{"formula": "CaHg2Se2S", "sg": "Cmc21", "xc": "r²SCAN+rVV10", "calculated smallest direct band-gap energy Eg,dir [eV]": 1.06}
{"formula": "Mg3SeS2", "sg": "Cc", "xc": "GW (G0W0 from r²SCAN)", "calculated smallest direct band-gap energy Eg,dir [eV]": 5.08, "Z_VBM": 0.79, "quasiparticle renormalization factor Z at the CBM": 0.83, "calculated band gap with SOC [eV]": 5.03, "calculated smallest same-k valence-to-conduction gap with SOC [eV]": 5.03}
{"formula": "bismuth manganite", "sg": "Pnma", "xc": "r²SCAN+U", "calculated smallest direct band-gap energy Eg,dir [eV]": 0.42, "calculated band gap with SOC [eV]": 0.41, "measured": "BiMnO3 (monoclinic distorted perovskite, C2/c): band gap = 0.9 eV (powder, soft X-ray emission and absorption)"}
{"formula": "ScTlNa2Br6", "sg": "R3", "xc": "DFT-HSE06", "calculated smallest direct band-gap energy Eg,dir [eV]": 4.08, "calculated band gap with SOC [eV]": 3.88, "calculated smallest same-k valence-to-conduction gap with SOC [eV]": 3.96}
{"formula": "CoNiO3", "sg": "P-1", "xc": "DFT-HSE06", "calculated smallest direct band-gap energy Eg,dir [eV]": 2.11}
{"formula": "C10H10Br6CuN2", "sg": "P-1", "xc": "r²SCAN+rVV10", "calculated smallest direct band-gap energy Eg,dir [eV]": 1.00}
{"formula": "cristobalite-type boron phosphate", "xc": "DFT-HSE06", "calculated smallest direct band-gap energy Eg,dir [eV]": 9.75, "calculated band gap with SOC [eV]": 9.52}
{"formula": "VLiK2F6", "sg": "Fm-3m", "xc": "DFT-HSE06", "calculated smallest direct band-gap energy Eg,dir [eV]": 3.66}
{"formula": "KC6HO4Cl2·2H2O", "sg": "P21/c", "xc": "DFT-HSE06", "calculated smallest direct band-gap energy Eg,dir [eV]": 2.25, "calculated band gap with SOC [eV]": 2.25}
{"formula": "Ca2ScGaTe5", "sg": "Cmc21", "xc": "DFT-HSE06", "calculated smallest direct band-gap energy Eg,dir [eV]": 1.37, "calculated band gap with SOC [eV]": 1.04, "calculated smallest same-k valence-to-conduction gap with SOC [eV]": 1.11}
{"formula": "Cs3CuSn4", "sg": "Pmmn", "xc": "DFT-r2SCAN", "calculated smallest direct band-gap energy Eg,dir [eV]": 1.04, "calculated band gap with SOC [eV]": 0.87}
{"formula": "ReO3F", "sg": "P2/c", "xc": "DFT-HSE06", "calculated smallest direct band-gap energy Eg,dir [eV]": 4.57, "calculated band gap with SOC [eV]": 4.48, "calculated smallest same-k valence-to-conduction gap with SOC [eV]": 4.53}
{"formula": "Sn3In4O12", "sg": "P1", "xc": "DFT-HSE06", "calculated smallest direct band-gap energy Eg,dir [eV]": 2.79, "calculated band gap with SOC [eV]": 2.75, "calculated smallest same-k valence-to-conduction gap with SOC [eV]": 2.79, "measured": "Sn3In4O12 (alloy, R-3): optical gap = 3.8 eV (film, UV absorption edge); Sn3In4O12 (phase not stated): optical gap = 3.5 eV (film, 1e+21 carriers per cm³, 298 K, rough value, sputtered at room temperature, degenerate n-type, optical transmission)"}
{"formula": "AgCsTe2", "sg": "C2/m", "xc": "DFT-HSE06", "calculated smallest direct band-gap energy Eg,dir [eV]": 1.00, "calculated band gap with SOC [eV]": 0.69, "calculated smallest same-k valence-to-conduction gap with SOC [eV]": 0.85}
{"formula": "PuPbCl6", "sg": "R-3", "xc": "DFT-HSE06", "calculated smallest direct band-gap energy Eg,dir [eV]": 2.17}
{"formula": "C4H12Cl3N4O2Rh", "sg": "P-1", "xc": "DFT-HSE06", "calculated smallest direct band-gap energy Eg,dir [eV]": 4.23, "calculated band gap with SOC [eV]": 4.17}
{"formula": "C11H6As2Fe3O9", "sg": "Cmc21", "xc": "r²SCAN+rVV10", "calculated smallest direct band-gap energy Eg,dir [eV]": 2.50}
{"formula": "VPbLiCl6", "sg": "P312", "xc": "DFT-HSE06", "calculated smallest direct band-gap energy Eg,dir [eV]": 2.86, "calculated band gap with SOC [eV]": 2.81}
{"formula": "SnKP", "sg": "P63mc", "xc": "DFT-HSE06", "calculated smallest direct band-gap energy Eg,dir [eV]": 1.53}
{"formula": "Sc3IrO7", "sg": "C2221", "xc": "DFT-HSE06", "calculated smallest direct band-gap energy Eg,dir [eV]": 1.61}
{"formula": "Pb8InK3Rb2", "sg": "R-3m", "xc": "DFT-HSE06", "calculated smallest direct band-gap energy Eg,dir [eV]": 0.34, "calculated band gap with SOC [eV]": 0.43, "calculated smallest same-k valence-to-conduction gap with SOC [eV]": 0.45}
{"formula": "ReNaH2Cl8", "sg": "P-1", "xc": "DFT-HSE06", "calculated smallest direct band-gap energy Eg,dir [eV]": 0.92}
{"formula": "Bi6NpO12", "sg": "R-3", "xc": "DFT-HSE06", "calculated smallest direct band-gap energy Eg,dir [eV]": 3.17}
{"formula": "C17H16HgO2S2", "sg": "P21", "xc": "DFT-HSE06", "calculated smallest direct band-gap energy Eg,dir [eV]": 2.97, "calculated band gap with SOC [eV]": 2.94, "calculated smallest same-k valence-to-conduction gap with SOC [eV]": 2.96}